Simulation summary

Within RPBE+D3, the SnSiO4(0 1 0) surface (P21/c) (4.6 Å thick film) is found to have a surface electron affinity of 5.5 eV. langbeinite-type Cs2Mg2W3O12 was studied in r2SCAN, where its formation energy per atom equals -2.6 eV/atom. When PbZrO3 (Amm2) is measured, the volume is 14.36 Å³/atom (diffraction). PbZrO3 (lead zirconate) (Amm2) was studied in r2SCAN, where its volume equals 15 Å³ per atom. Within r2SCAN, the CsCl-type ScAl(1 1 0) surface is found to have a work function φ of 3.7 eV. cubic K2LiAlF6 (Fm-3m) was studied in HSE06, where its calculated min. direct gap equals 10.22 eV. Experiment gives CsBr (Pm-3m) a bulk modulus of 15.8 GPa (295 K, average of room-temperature measurements in Landolt-Börnstein). Within PBEsol, CsCl-type CsBr (Pm-3m) is found to have a compression modulus of 16 GPa. Within r2SCAN, LiAu3 (P63/mmc) is found to have an electrical resistivity due to phonon scattering at 300 K in the direction of highest conductivity, calculated with r²SCAN of 3.59 μΩ·cm, a ratio of the largest to the smallest principal resistivity calculated with r2SCAN of 1.97, a phonon-limited resistivity at 77 K from the Ziman formula (r2SCAN) of 1.08 μΩ·cm, a phonon-limited (1/ρ)(dρ/dT) at T = 300 K from r2SCAN of 0.35 % per K, a r2SCAN Drude scattering time τ at 300 K of 21.5 fs and a ħω_p (r²SCAN) of 6.52 eV. NaMgAs (P4/nmm) (-1% biaxial strain in the (001) plane) was studied in LDA, where its harmonic mean of the directional hole effective masses equals 0.494 mₑ, its strain energy per atom equals 1.155 meV per atom and its ⟨σ_∥⟩ (tension positive) equals -0.829 GPa. SrCrO2 (Cmcm) was studied in r²SCAN+U+rVV10, where its mass density equals 4.90 g/cc and its energy above the convex hull of competing phases equals 176 meV per atom. Within PBE, Be (beryllium) (P63/mmc) is found to have an average DOS within approximately ±0.2 eV of the Fermi level of 0.058 states/eV per atom. In experiments on Zr2AlC (P63/mmc), the density is 5.3 g/cm³ (theoretical density from lattice parameters). Within PBEsol, Zr2AlC MAX phase (P63/mmc) is found to have a mass density of 5.41 g/cc and an electronic density of states at the Fermi level N(E_F) of 0.31 per eV per atom. Within HSE06, Ba2FeTaO6 (R-3m) is found to have a calculated band gap of 4.0 eV. Within r2SCAN, LuRh5 (P6/mmm) is found to have a volume of 16 Å³ per atom. CdSnSeTe (P3m1) was studied in PET-OMAD-S (machine-learned potential), where its compression modulus equals 33 GPa. Hg7S6Se (Imm2) was studied in Stillinger-Weber (force field), where its lowest zone-centre optic mode frequency (negative when imaginary) equals 32.74 cm⁻¹. Tl2Pb3Se4 (R-3m) was studied in r2SCAN, where its volume equals 31 Å³ per atom. Within r2SCAN, CsNaFe2S4 (P21) is found to have a formation energy per atom of -0.9 eV/atom. Within the RPA on formation and cohesion (on PBEsol's orbitals), 2H-calcium digermanide is found to have an E_coh (RPA) of 3.42 eV/atom and a formation energy in the random phase approximation of -0.48 eV/atom. When PtS (P42/mmc) is measured, the optical gap is 0.8 eV (300 K, direct). Within PBEsol, PtS (platinum(II) sulfide) (P42/mmc) is found to have a calculated band gap of 0.5 eV. KNi2S3 (R-3m) was studied in PBEsol, on the structure from r²SCAN, where its electronic dielectric constant calculated with PBEsol equals 12.92. Cs2CdPbBr3Cl3 (R3m) (m/n superlattice, m = 1, n = 1) was studied in PBEsol, where its volume equals 34 Å³ per atom. Within PBE, MnAlSi (P4/nmm) is found to have a formation energy per atom of -0.4 eV/atom. Experiment gives unstrained KO3Br (R3m) a = 6.011, c = 8.152 Å and a density of 3270 kg/m³ (291 K). Within r2SCAN, KO3Br (R3m) (biaxial ε_∥ = +2.4%, (0001) plane) is found to have an a of 6.098 Å, a mass density of 3.246 g/cc, an average nearest-neighbour interatomic distance of 1.923 Å, a minimum first-shell coordination distance d_min of K of 2.919 Å, a distance from K to its farthest first-shell neighbor of 3.103 Å and an out-of-plane strain ε_⊥ for the (0001) orientation of -2.892 %. FeScIrO6 (P42nm) was studied in r²SCAN+U, where its mass density equals 6.48 g/cc, its energy above the convex hull of competing phases equals 35 meV per atom and its electronic density of states at the Fermi level N(E_F) equals 0.07 per eV per atom. In the lab, YC2 (I4/mmm) shows a density of 4.58 g/cm³ (X-ray density). YC2 (yttrium dicarbide) (P6/mmm) was studied in PBEsol, where its mass density equals 6.474 g/cc, its average nearest-neighbour interatomic distance equals 1.986 Å, its a equals 2.922 Å, its c equals 3.916 Å and its mean distance d_avg of the 3 nearest atoms from the C site equals 1.687 Å. Within EAM (force field), TiCuAl2 (P4/mmm) (remark: doubtful: it relaxed to a cell whose proportions differ from the given one's by over 8%; without LO-TO splitting) is found to have an ω_max(Γ) of 301 cm⁻¹. Within r2SCAN, CdGeO3 (C222) is found to have a net magnetic moment μ of 0.0 μ_B/atom. antifluorite rubidium telluride (-3% strain along [001], no Poisson relaxation) was studied in PBEsol, where its strain energy per atom equals 3.024 meV per atom and its uniaxial stress (tension positive) equals -0.653 GPa. A 2D sheet of NbWO4 (Cm) (1 ML) was studied in PBE+D3(BJ), where its cleavage energy E_cl equals 0.5 J/m^2. Within r2SCAN, Ra2CaSi (P4/nmm) is found to have a volume of 44 Å³ per atom. Within PET-OMAD-S (machine-learned potential), NaBiSe2 (R-3m) is found to have a volume of 26 Å³ per atom. Experiment gives Ag2PbGeS4 (phase not stated) a formation enthalpy of -303.6 kJ/mol, or -0.3933 eV/atom (298 K, saturated solid solution based on the compound, extrapolated from 240-290 C, EMF). Ag2PbGeS4 (Ama2) was studied in HSE06, where its formation energy per atom equals -0.4 eV/atom.